First-principles data

Cu2 Hg1 In2 S5 in Cm, No. 8, vacancy on the Cu sublattice, 2a (0.19, 0, 0.19) by HSE06 => transition level above valence band (0/-1) 0.03 eV, transition level below conduction band (0/-1) 0.72 eV
SrAu2O4 in I41/a, Y on Sr's site, in equilibrium with the phases into which the crystal would decompose by r2SCAN with HSE06 band edges (remark: further charges may be stable) => formation energy with Fermi level in mid gap 0.91 eV
a-Ta₀.₈Ti₀.₂O₂.₄ by r2SCAN with HSE06's shift (remark: a learned potential made the glass) => calculated Tauc gap 4.496 eV, refractive index at 633 nm 2.121
Cu2 Ni1 Zn6 in P3̄m1, No. 164 by r2SCAN => resistivity times mean free path along worst axis 11.6 ×10⁻¹⁶ Ω m²
cubic Cu₂O(SeO₃) by r2SCAN (remark: without LO-TO splitting) => highest zone-center phonon frequency 798 cm⁻¹ [lab value: highest zone-centre phonon = 831 cm⁻¹ (cubic P2_13, single crystal, 20 K, IR reflectance)]
cobaltite (CoAsS) by r2SCAN => volume 14 Å³ per atom [lab value: volume = 14.51 Å³/atom (diffraction)]
Rh14IrCu in Amm2 by r2SCAN => field gradient Vzz (Cu) -1.01 ×10²¹ V/m², field gradient's asymmetry (Cu) 0.03, quadrupole coupling size (Cu) 5.35 MHz, highest NQR line (Cu) 2.67 MHz
ordered In₀.₅Al₀.₅N in I4̄2d, No. 122, electrons as charge carriers by r2SCAN with spin–orbit coupling => Seebeck coefficient at 300 K (doping 1e+18 per cm³) -291 μV/K, Seebeck coefficient at 300 K (doping 1e+19 per cm³) -120 μV/K, Seebeck coefficient at 300 K (doping 1e+20 per cm³) -32 μV/K
Ag1 Ga1 Mg2 O4 in I4̄2m, No. 121, shear strain of +1.12% between the [001] and [100] directions by PET-OMAD-S (machine-learned potential) => lowest optical phonon at the zone centre (negative if imaginary) 79.86 cm⁻¹
Mo1 Ni2 Pd1 in P4/mmm, No. 123 by r2SCAN => width of hyperbolic range 0.00 eV, mean interband ε2 from 800 to 2500 nm 60
Sc4Ni2PtAu in R-3m by r2SCAN => resistivity times mean free path along worst axis 12.2 ×10⁻¹⁶ Ω m²
Co1 Ir1 Si2 V2 in P4̄m2, No. 115 by HSE06 => calculated smallest direct gap 1.365 eV
ordered CdTe₀.₈Se₀.₂ in I4̄, No. 82 by r2SCAN+rVV10 => density 5.75 g/cm³, energy above competing phases 5 meV/atom, cohesive energy 2.49 eV/atom
C₉H₂₁AuBr₅P in Cc, No. 9 by r2SCAN with spin–orbit coupling => valence spin splitting 6 meV, valence spin splitting coefficient α 0.08 eV Å, conduction spin splitting 1 meV
Au3 Cu4 Ga2 in C2/m, No. 12 by r2SCAN => interband ε2 (0.5 eV) 87, interband ε2 (0.75 eV) 52, interband ε2 (1 eV) 30, interband ε2 (1.25 eV) 20, interband ε2 (1.5 eV) 15, interband ε2 (2 eV) 9.7
Ga2 Hf1 Ta2 in P4/mbm, No. 127 by r2SCAN => field gradient Vzz (Hf) -2.61 ×10²¹ V/m², field gradient's asymmetry (Hf) 0.00, quadrupole coupling size (Hf) 213 MHz, highest NQR line (Hf) 45.6 MHz, field gradient Vzz (Ta) -6.53 ×10²¹ V/m², field gradient's asymmetry (Ta) 0.43